HSE06 run on CsHoZnSe3 (Cmcm) (remark: 4f levels left out) finished: computed minimum direct energy gap = 3.11 eV
r²SCANh run on rhombohedral Pb2ZnTeO6 (R-3) finished: computed minimum direct energy gap = 3.47 eV, ρ = 9.15 g/cm^3, signed distance to the hull of all other phases (positive above) = 34 meV atom⁻¹
r2SCAN run on CsAgCl2 (Cmcm) finished: computed minimum direct energy gap = 3.23 eV
HSEsol run on tetragonal Ba2ZrSnO6 (P4/mmm) finished: computed minimum direct energy gap = 5.58 eV, computed electronic band gap Eg with SOC included = 5.34 eV, ρ = 6.88 g/cm^3, signed distance to the hull of all other phases (positive above) = 8 meV atom⁻¹; vs measured: BaZr0.5Sn0.5O3 (alloy, Pm-3m): band gap 4.2 eV (UV-vis diffuse reflectance at room temperature)
HSE06 run on arsenopyrite-type RhP2 (P21/c) finished: computed minimum direct energy gap = 1.15 eV
HSE06 run on triclinic CsSbSe3 (P-1) finished: computed minimum direct energy gap = 1.66 eV
r²SCAN+U run on K2Mn5O10 (C2/m) finished: computed minimum direct energy gap = 1.14 eV
r²SCANh run on orthorhombic ZnGeN2 finished: computed minimum direct energy gap = 3.13 eV, ρ = 6.12 g/cm^3, signed distance to the hull of all other phases (positive above) = -231 meV atom⁻¹; vs measured: band gap 3.3 eV (orthorhombic)
HSE06 run on tetragonal ThO2 (P4/nmm) finished: computed minimum direct energy gap = 3.67 eV; vs measured: ThO2 (fluorite (cubic), Fm-3m): band gap 5.4 eV (single crystal, spectroscopic ellipsometry)
HSE06 run on orthorhombic RuRhGaGe2 (Pcca) finished: computed minimum direct energy gap = 0.36 eV
HSE06 run on Y2CBr2 (R-3m) finished: computed minimum direct energy gap = 1.66 eV
r2SCAN run on Li3Sc(BO3)2 (P21/c) finished: computed minimum direct energy gap = 5.42 eV
HSEsol run on tetragonal KCaAs (P4/nmm) finished: computed minimum direct energy gap = 2.28 eV, ρ = 2.62 g/cm^3, signed distance to the hull of all other phases (positive above) = -60 meV atom⁻¹
HSE06 run on CsZnNbTe4 (I-4) finished: computed minimum direct energy gap = 1.79 eV
HSE06 run on monoclinic RbAu(IO3)4 (C2) finished: computed minimum direct energy gap = 3.75 eV; vs measured: band gap 2.5 eV
HSEsol run on orthorhombic RbCdAs (Cmcm) finished: computed minimum direct energy gap = 0.29 eV, ρ = 4.80 g/cm^3, signed distance to the hull of all other phases (positive above) = 39 meV atom⁻¹
r²SCANh run on tetragonal NaInTe2 (I4/mcm) finished: computed minimum direct energy gap = 1.70 eV, ρ = 5.14 g/cm^3, signed distance to the hull of all other phases (positive above) = 10 meV atom⁻¹
r2SCAN run on rhombohedral Cs2LiCo3F12 (R-3m) finished: computed minimum direct energy gap = 1.29 eV
HSE06 run on rhombohedral (NO2)BrF6 (R-3) finished: computed minimum direct energy gap = 3.96 eV
HSE06 run on orthorhombic Rb2NiP2 (Cmcm) finished: computed minimum direct energy gap = 1.99 eV
HSE06 run on Ba2LuNbO6 (Fm-3m) finished: computed minimum direct energy gap = 4.54 eV, computed electronic band gap Eg with SOC included = 4.50 eV
r2SCAN run on triclinic Rb4O15 (P1) finished: computed minimum direct energy gap = 0.06 eV
HSE06 run on rhombohedral NaInSe2 (R-3m) finished: computed minimum direct energy gap = 2.12 eV
vdW-DF-cx run on Sm(OH)F2·H2O (Cm) (remark: 4f levels left out) finished: computed minimum direct energy gap = 6.03 eV